Computed values

compound	space group	system	theory	mean atomic volume [Å³/atom]	experimental value
Cs₂Sn₂O₃	No. 62	-	r²SCAN	27.8	volume = 26.63 Å³/atom (diffraction)
Al₈Sn₅N₈	No. 156	-	r²SCAN	14.3	-
BaMgPdCd	No. 8	-	HSE	28.9	-
KAlO₂	No. 194	-	r²SCAN	11.1	KAlO2 (Pbca): volume = 14.35 Å³/atom (diffraction)
RhAu₈	No. 139	-	PET-OMat-S (machine-learned potential)	17.5	-
HfSn3Te4	I4mm	-	rVV10	32.4	-
La₂ZnGe₃	No. 25	-	r²SCAN	23.3	-
wurtzite-kesterite Ag₂ZnSiS₄	-	uniaxial [010] strain of -1.5%	PET-OMAD-S (machine-learned potential)	20.1	-